Calculated properties

| Formula | Symmetry | Case | Method | Remark | Result | measured |
|---|---|---|---|---|---|---|
| Ca8IrIn2 | C2/m, no. 12 | - | r2SCAN | - | Drude plasma energy ħΩ_p 2.00 eV; root mean square (RMS) electron velocity on the Fermi surface 2.33 ×10⁵ m/s; ρλ 31.2 ×10⁻¹⁶ Ω m²; ωp,min 1.75 eV; largest intraband plasma frequency 2.13 eV; ρ0λ along the best axis 27.8 ×10⁻¹⁶ Ω m² | - |
| β-barium orthotitanate | - | Ti 2p3/2 | HSE06 | - | binding energy relative to the valence band maximum 453.72 eV | - |
| Fe3Al | Fm-3m | -3.6% uniaxial strain along [111] | r2SCAN | - | net spin moment 1.82 μB/atom | unstrained Fe3Al (Fm-3m): saturation moment per atom = 1.3 μB |
| Y2AlSb | Amm2 | - | r2SCAN+rVV10 | - | stiffness coefficient c11 132 GPa; stiffness coefficient c12 64.6 GPa; stiffness coefficient c13 24.8 GPa; stiffness coefficient c22 120 GPa; stiffness coefficient c23 36.2 GPa; stiffness coefficient c33 165 GPa | - |
| CrFe3Ni6 | P21/m, no. 11 | - | HSE06 | - | calculated band gap 0.00 eV | - |
| Y8C3OSe4 | R-3m, no. 166 | - | r2SCAN | - | volume-normalised absorption cross-section of a small spherical particle in water over 400–700 nm 12 μm²/μm³; volume-normalised absorption cross-section of a small spherical particle in water over 700–1350 nm 12 μm²/μm³ | - |
| CoSbS3 | Pnma, no. 62 | - | r2SCAN | - | bulk modulus B0 50 GPa | - |
| Sc4C2TeS | P-6m2 | - | r2SCAN | - | bulk modulus B0 119 GPa | - |
| Li5Co3O8 | P1, no. 1 | - | HSE06 | - | calculated band gap 2.49 eV | - |
| GaAlSb2 | I-42d, no. 122 | - | r2SCAN+rVV10 | - | mass-specific heat capacity at 300 K 0.274 J/(g K) | - |
| CsBa(CO3)2 | C2/c | - | r2SCAN | - | mean net atomic charge of Cs from Bader analysis 0.91 e; mean net atomic charge of Ba from Bader analysis 1.71 e; mean net atomic charge of C from Bader analysis 2.39 e; mean net atomic charge of O from Bader analysis -1.23 e | - |
| chalcopyrite magnesium germanium phosphide | - | uniaxial strain ∥ [001]: +1.6% | r2SCAN+D3(BJ) | - | atomic volume 21.8 Å³ per atom | - |
| AgZnGaTe3 | I-42d, no. 122 | - | r2SCAN+rVV10 | - | atomic volume 29.4 Å³ per atom | - |
| In2SnBr6 | R3, no. 146 | - | r2SCAN+rVV10 | - | formation energy relative to the convex hull 30 meV/atom; E_coh 2.83 eV per atom; volumetric mass density 4.71 g/cm³; formation energy per atom including spin-orbit coupling -0.858 eV per atom | - |
| thortveitite-type cadmium pyroarsenate(110) surface | - | - | r2SCAN | edges about 0.5 eV deeper on a face of like energy | surface electron affinity (semilocal DFT) 4.73 eV; E_vac − E_VBM (semilocal DFT) 7.27 eV | - |
| Ba6TeSe2S3 | C2/m, no. 12 | - | r2SCAN+rVV10 | - | bulk modulus B0 42 GPa | - |
| CsRb2Sb2Cl9 | P-3m1 | - | r2SCAN+rVV10 | - | average QTAIM atomic volume of Cs 39.0 Å^3; average QTAIM atomic volume of Rb 30.3 Å^3; average QTAIM atomic volume of Sb 18.0 Å^3; average QTAIM atomic volume of Cl 33.3 Å^3 | - |
| SrAg2GeSe2S2 | C2, no. 5 | - | r2SCAN | - | optical dielectric constant 6.59; ionic dielectric constant 7.59; real part of the refractive index 2.57; birefringence Δn 0.286; reflectivity below the band gap 0.193; electronic polarizability 30.1 Å³ per formula unit | - |
| chalcopyrite silver aluminum sulfide | - | geometry: r2SCAN | B3LYP | - | calculated minimum direct energy gap 3.52 eV | band gap = 3.19 eV (single crystal, 300 K, thermoreflectance) |
| AuN2Te | P-1, no. 2 | - | r2SCAN+rVV10 shifted to the HSE06 gap | - | 589 nm refractive index for polarization 25° off the c-axis 2.26; refractive index nearly perpendicular to (100) at a wavelength of 589 nm 4.26; principal refractive index at 589 nm (33° from b) 3.06 | - |
| RbLiPbS2 | C2/m | - | r2SCAN+rVV10 | - | average electron effective mass 0.39 m₀ | - |
| HfSe3 | P21/m | B substituting for Se (site 3 of 3), 1 in 24 | rVV10 | - | density of states within about 0.4 eV of the Fermi energy 0.195 states/eV per atom | - |
| CaAu2AgZn2 | P-3m1, no. 164 | ε_biax = -3% in the (0001) plane, all other strains zero | r2SCAN | without LO-TO splitting | highest-frequency Γ mode without LO–TO splitting 213 1/cm | - |
| ScInSe2 | R-3m, no. 166 | - | MACE-MPA-0 (machine-learned potential) | - | atomic volume 25.9 Å³ per atom | - |
| Ca3Pd3Cu | Cmcm, no. 63 | - | r2SCAN | metallic, and in good metals electrons carry most of the heat | ratio of bulk to shear moduli (K/G) 2.64; speed of sound (longitudinal) 4.19 km s⁻¹; S-wave velocity VS 2.11 km s⁻¹; average acoustic velocity 2.36 km s⁻¹; Debye temperature θD 253 K; theoretical minimum κL 0.60 W/(m·K) | - |
| C7H10N2O2 | P-1, no. 2 | - | r2SCAN+rVV10 | - | formation energy relative to the convex hull 230 meV/atom; E_coh 4.63 eV per atom; volumetric mass density 1.39 g/cm³ | - |
| Ba3Al2Te6 | C2/c, no. 15 | - | r2SCAN+rVV10 | - | ratio of bulk to shear moduli (K/G) 1.97; speed of sound (longitudinal) 2.93 km s⁻¹; S-wave velocity VS 1.61 km s⁻¹; average acoustic velocity 1.80 km s⁻¹; Debye temperature θD 161 K; theoretical minimum κL 0.31 W/(m·K) | - |
| Heusler ScPd2In | Fm-3m, no. 225 | - | BEEF-vdW | - | min. optical phonon freq. at Γ (imag. as negative) 91.82 1/cm | - |
| NaOsOCl4 | C2/m, no. 12 | - | r2SCAN+rVV10 | - | electron effective mass at 4° from the a axis 2.6 m₀; me* at 4° from the ab-plane normal 8.2 m₀; me* along b 28 m₀ | - |
| Zn3SiGe2P6 | C2, no. 5 | - | PBEsol | - | atomic volume 19.3 Å³ per atom | - |
| (C12H14N2)Cl2 | P-1, no. 2 | - | r2SCAN+rVV10 | - | atomic volume 9.7 Å³ per atom | volume = 10.29 Å³/atom (173 K, diffraction) |
| Ca2PdIn | P4/mmm, no. 123 | - | HSE06 | - | atomic volume 25.5 Å³ per atom | - |